formula; space group; system; functional; remark; result; measured
yavapaiite-type BaMoP2O8; -; bands: r2scan, kelvin: 1200; r2SCAN+DMFT on the frontier bands at 1200 K, paramagnetic; -; "paramagnetic gap from DMFT on the frontier bands 3.2 eV; persistent local magnetic moment along one axis in the paramagnetic state (frontier-band DMFT) 2 Bohr magnetons"; -
V2P4S13; P-1; -; r2SCAN+rVV10; -; "bandgap pressure coefficient α_P -54.3 meV/GPa; computed band gap volume deformation potential 0.83 eV; computed hydrostatic deformation potential of the lowest direct gap (dE/d ln V) 0.71 eV; d ln M/d ln V 0.07; bulk modulus 15.3 GPa"; -
Sn3AgCa2; Cm; -; r2SCAN; -; "V_zz(Ag) -1.62 ×10²¹ V/m²; η of the EFG at Ag 0.93"; -
Sn4Au7Ca3; Imm2; -; r2SCAN; -; product of resistivity and electron mean free path along the least favourable axis 29.0 ×10⁻¹⁶ Ω m²; -
alpha-Ge3N4; -; N(Ge), 6c site (0.08, 0.51, 0), in equilibrium with the host's decomposition products; r2SCAN with HSE06 band edges; further charges may be stable; defect formation energy with E_F halfway between the VBM and CBM 7.41 eV; -
Ga6InMg2; Immm; -; r2SCAN; -; "L* value 87; a* -1; CIE 1976 b* coordinate -2; CIELAB chroma 2"; -
AlFeNbLi; F-43m; -; r2SCAN; -; average volume per atom 13.6 Å³/atom; -
Th3P4-type La3S4; -; -; optB86b-vdW; -; formation energy per atom -2.31 eV per atom; formation enthalpy -401 kcal/mol (298 K)
CdI2-type MgI2; -; -; SCAN; -; formation energy per atom -1.18 eV per atom; formation enthalpy -359.8 kJ/mol (298 K)
Zn3Sb2; P-421m; -; r2SCAN; metallic, and in good metals electrons carry most of the heat; "Pugh's ductility index (B/G) 2.03; longitudinal elastic wave velocity (v_l) 3.71 km s⁻¹; shear wave velocity 2.02 km s⁻¹; Debye-averaged speed of sound 2.25 km s⁻¹; Debye temperature T_D 235 K; minimum lattice thermal conductivity 0.53 W m⁻¹ K⁻¹"; -
AgSbS2; Fdd2; -; HSE06; -; "computed minimum vertical gap between the valence and conduction bands 1.22 eV; computed fundamental gap including spin–orbit effects 1.01 eV; computed min. direct gap (incl. SOC) 1.17 eV"; AgSbS2 (miargyrite, monoclinic, Cc): band gap 1.72 eV (powder, diffuse reflectance spectroscopy)
CN; Pnnm; uniaxial strain ∥ [010]: +1%; TASK; -; computed smallest valence-to-conduction band gap at the same k-point 5.145 eV; -
InSrNaF6; P312; -; rMS-RPBEl; -; average volume per atom 17.2 Å³/atom; -
Cd2GeSiP4; I-4; positive charge carriers (holes); HSE06+SOC; -; maximum PF/τ at 300 K with a Seebeck coefficient of at least 100 μV/K in magnitude 13 ×10¹⁰ W/(m K² s); -
Sn2Rh3Ba; P6/mmm; -; r2SCAN; -; "shear modulus G 61 GPa; Young's modulus E 155 GPa"; -
CdTe; P6422; positive charge carriers (holes); HSE06+SOC; -; "absolute Seebeck coefficient S(T = 600 K) at doping level N = 1e+18 cm⁻³ 555 uV/K; absolute Seebeck coefficient S(T = 600 K) at doping level N = 1e+19 cm⁻³ 358 uV/K; absolute Seebeck coefficient S(T = 600 K) at doping level N = 1e+20 cm⁻³ 166 uV/K; absolute Seebeck coefficient S(T = 600 K) at doping level N = 1e+21 cm⁻³ 41 uV/K"; -